Crystal, Space group, Case, Method, Volume [Å3/atom], experiment
ScAl(OH)6, P2_1, -, r2SCAN+rVV10, 7.6, -
Sr2Hg2U3O12, C2/m, -, DFT-r2SCAN, 14.4, -
zinc-blende ZnSe, -, +2% biaxial strain in the (111) plane, DFT-PBEsol, 22.9, unstrained ZnSe (F-43m): volume = 22.76 Å³/atom (diffraction)
SnZnO2, I-42d, -, DFT-r2SCAN, 15.3, -
SrCu2, Imma, -, DFT-r2SCAN, 20.7, -
NaZnAs, P4/nmm, -, PET-OMAD-S+D3(BJ) (machine-learned potential), 18.8, -
LiPdAl2, Fm-3m, -, DFT-PBEsol, 13.8, volume = 13.81 Å³/atom (diffraction)
Ba4Fe3HfO12, R3m, -, DFT-r2SCAN, 13.7, -
Na3VO3S, R3c, -, r2SCAN+rVV10, 15.6, -
Zn2Mo3O8, P3m1, -, DFT-r2SCAN, 11.1, "Zn2Mo3O8 (P63mc): volume = 11.06 Å³/atom (293 K, diffraction)"
PdRh3, Pm-3m, -, PET-OMAD-S (machine-learned potential), 13.7, -
CeSi2, Cmcm, -, DFT-r2SCAN, 21.7, -